{"compound": "(101) In5 S6 Tl1 surface", "space_group": "P21/m", "method": "r2SCAN+rVV10", "surface IP [eV]": 5.56}
{"compound": "(110) La1 O3 Pt1 surface", "space_group": "Pbcm", "system": "terminated by 2 O over La, from the bulk band edges", "method": "DFT (r2SCAN)", "surface IP [eV]": 4.15}
{"compound": "ZrS2 (zirconium disulfide)", "space_group": "R-3m", "system": "2D form, layer number N = 1", "measured": "ZrS2 (P-3m1): surface ionisation energy 6.9 eV (single crystal, (001) face, photoemission threshold)", "method": "r2SCAN+D3(BJ)", "surface IP [eV]": 6.79}
{"compound": "(010) Cd2 Hg1 Se1 Te2 surface", "space_group": "Cmc21", "system": "terminated by HgTe2Se over 2 Cd, from the bulk band edges", "method": "hybrid DFT (HSE06)", "surface IP [eV]": 5.75}